First-principles data

[r²SCAN] N18.18O45.45Si36.36 glass, boron incorporated on the silicon site, arithmetic mean over sites (remark: the same calculation in HSE06 failed its lab check in oxides; a learned potential made the glass): (0/-) defect level above the top of the valence band = 0.98 eV
[r²SCAN] tetragonal MoVW2 in P4/mmm: ε_2 at 0.5 eV excluding the intraband (Drude) term = 62, ε_2 at 0.75 eV excluding the intraband (Drude) term = 37, ε_2 at 1 eV excluding the intraband (Drude) term = 37, ε_2 at 1.25 eV excluding the intraband (Drude) term = 38, ε_2 at 1.5 eV excluding the intraband (Drude) term = 32, ε_2 at 2 eV excluding the intraband (Drude) term = 24
[r²SCAN] orthorhombic Ba2N3U in Cmme: largest magnetic moment from the spin density integrated over an atomic sphere = 0.31 Bohr magnetons
[revPBE] chalcopyrite AGS: calculated minimum direct band gap = 0.96 eV; vs experiment: band gap 2.7 eV (chalcopyrite, 298 K)
[r²SCAN] tetragonal Li2N2Sn (103) surface in I-42d: surface energy per unit area = 1.37 J/m^2
[r²SCAN+rVV10] C2H5FeN2O2S in P21/c: mean Bader basin volume V_Bader of Fe = 10.8 Å³, mean Bader basin volume V_Bader of C = 9.4 Å³, mean Bader basin volume V_Bader of O = 16.3 Å³, mean Bader basin volume V_Bader of N = 12.5 Å³, mean Bader basin volume V_Bader of H = 6.5 Å³, mean Bader basin volume V_Bader of S = 25.0 Å³
[r²SCAN] trigonal F6Li2Nb in P-31m (remark: the magnetic order is undecided): net magnetization = 0.11 μB per atom
[r²SCAN] tetragonal GaThZn3 in I4mm: product of resistivity and electron mean free path along the least favourable axis = 17.0 ×10⁻¹⁶ Ω m²
[r²SCAN] tetragonal Pd5Sn2Y2 in P4/mmm: ε′(633 nm) = -9.3, imaginary part of the dielectric function at 633 nm = 17
[PET-OMat-S (machine-learned potential)] orthorhombic CdMnPdTi in Pmmm, -0.75% (010) biaxial strain (remark: doubtful: it relaxed to a cell whose proportions differ from the given one's by over 8%): strain energy = 0.910 meV/atom, avg. in-plane stress (+ = tension) = -1.271 GPa
[mTASK] tetragonal Ni2P2Sc in I4/mmm: calculated band gap = 0.00 eV
[r²SCAN] monoclinic Mn4Sb3 in C2/m: total spin magnetization with SOC = 3.85 μB per formula unit
[HSE03] monoclinic O5Ru2 in C2/m: calculated band gap = 0.00 eV
[DD-r²SCANH] SiO2 in R-3m: DD-r2SCANH minimum direct gap minus fundamental gap = 0.00 eV
[r²SCAN+U] orthorhombic potassium hypochromate (K3CrO4) in Fmm2: vibrational Helmholtz free energy at 50 K = 53 meV/atom, vibrational Helmholtz free energy at 100 K = 50 meV/atom, vibrational Helmholtz free energy at 200 K = 35 meV/atom, vibrational Helmholtz free energy at 298 K = 11 meV/atom, vibrational Helmholtz free energy at 600 K = -101 meV/atom, vibrational Helmholtz free energy at 1000 K = -307 meV/atom
[r²SCAN+U] orthorhombic AuCs2CuF8 in Immm: minimum Cu–F interatomic distance = 1.76 Å, minimum Au–F interatomic distance = 1.93 Å, minimum Cs–F interatomic distance = 3.00 Å
[r²SCAN] Zr2VCrGe2 in Immm (remark: doubtful: the cell and its end members may not have kept one structure): ZrVGe–ZrCrGe mixing energy (I4/mmm endmembers as reference) = -89.65 meV/atom
[r²SCAN] orthorhombic Ge3Ni2Sc3 in Cmcm: bare plasma frequency ω_pl = 2.59 eV, √⟨v_F²⟩ = 3.53 ×10⁵ m/s, resistivity–mean free path product (ρλ) = 28.2 ×10⁻¹⁶ Ω m², ω_p,min = 1.97 eV, largest principal plasma frequency = 3.11 eV, ρ × λ (best axis) = 22.2 ×10⁻¹⁶ Ω m²
[r²SCAN] orthorhombic AlB2Ti2 in Cmmm: elongation of the Wulff shape = 1.05, Wulff shape flatness = 1.34, Wulff area ratio A_{hkl}/A_total for the dominant form = 29 %, area-weighted mean surface energy from the Wulff construction = 2.439 J/m^2, energy of formation for a particle 5 nanometres in size = -0.602 eV/atom, degree of sphericity of the equilibrium crystal habit = 0.94
[r²SCAN+rVV10] hexagonal Ca6NiSb2 in P-62m: net magnetization = 0.00 μB per atom
[r²SCAN] monoclinic Ga5Mg5Pd2 in C2/m: bulk modulus B_0 = 71 GPa
[r²SCAN+rVV10, with independent particles] monoclinic Bi2Mg3Te in C2/m: extinction coefficient k of the film at 193 nm = 2.22, film n at 193 nm = 1.00
[r²SCAN] C14 YOs2 in P63/mmc (remark: metallic, and in good metals electrons carry most of the heat): K/G = 4.47, longitudinal wave velocity = 4.48 km s⁻¹, transverse sound velocity = 1.86 km s⁻¹, Debye-averaged speed of sound = 2.10 km s⁻¹, Debye temperature θ_D = 240 K, theoretical minimum κ_L = 0.67 W/mK; vs experiment: Debye temperature 291 K (hexagonal Laves C14, MgZn2-type, calorimetric, low-temperature heat capacity)
[Boltzmann equation in r²SCAN+U, with Ac's mass set to 138.9] AcVO4 in P21/c, temperature: 600, mass of: Ac, mass: 138.9: off-diagonal fraction of the phonon thermal conductivity at 600 K in an r2SCAN+U BTE calculation with the mass of one atomic species changed = 32.72 %, relative contribution of four-phonon processes to the scattering of heat-carrying modes at 600 K, from the r²SCAN+U Boltzmann transport equation with the atomic mass of one element modified = 15.1 %, κ-weighted median phonon MFP at 600 K with mass substitution on one element (Boltzmann transport, r2SCAN with Hubbard U) = 6.6 nm, r²SCAN+U phonon BTE thermal conductivity in the a direction at 600 K with a modified mass for one atomic species = 1.42 W/mK, lattice thermal conductivity along the b axis at 600 K (BTE, r2SCAN+U) with the atomic mass of one element modified = 1.48 W/mK, c-axis lattice thermal conductivity at 600 K from the Boltzmann transport equation in r2SCAN+U with the atomic mass of one element modified = 1.81 W/mK
[rVV10] C18H14O2S2 in P-1, at 2 GPa: reciprocal of the direction-averaged inverse hole effective mass = 1.350 m0
[vdW-DF-cx] monoclinic AlF2GaS2 in Pm: GaSF–AlSF mixing energy (P3m1 endmembers as reference) = 0.820 meV/atom
[r²SCAN] trigonal NiRhSn2 in P-3m1: bulk modulus B_0 = 134 GPa
[r²SCAN] trigonal CaO6TeZr in P-31c (remark: without LO-TO splitting): ω_max(Γ) = 689 cm⁻¹
[r²SCAN] orthorhombic Ag3AlSr4 in Pmm2: 11 component of the elastic stiffness tensor in Voigt notation = 33.2 GPa, 12 component of the elastic stiffness tensor in Voigt notation = 26.6 GPa, 13 component of the elastic stiffness tensor in Voigt notation = 21.5 GPa, 22 component of the elastic stiffness tensor in Voigt notation = 43.4 GPa, 23 component of the elastic stiffness tensor in Voigt notation = 26.6 GPa, 33 component of the elastic stiffness tensor in Voigt notation = 34.9 GPa
[r²SCAN] orthorhombic Ni3Pt in Pmmn: site-projected magnetic moment of Pt = 0.41 Bohr magnetons
[r²SCAN with spin–orbit coupling] triclinic C9H7I2Mo in P-1: valence-band spin-splitting energy = 0.00 meV, spin-splitting parameter α of the valence band = 0.00 eV Å, energy separation of the spin-split conduction bands = 0.00 meV, CB spin-splitting coefficient α = 0.00 eV Å
[r²SCAN+U+rVV10] orthorhombic C3H7NNiO7 in P212121: Ni NQCC (absolute value) = 4.76 MHz, max. NQR freq. (Ni) = 2.59 MHz